Computed values

| Crystal | experiment | Theory | Mean atomic volume [Å^3/atom] |
|---|---|---|---|
| wurtzite boron nitride | BN (F-43m): volume 5.91 Å³/atom (diffraction) | MACE-MPA-0 (machine-learned potential) | 5.9 |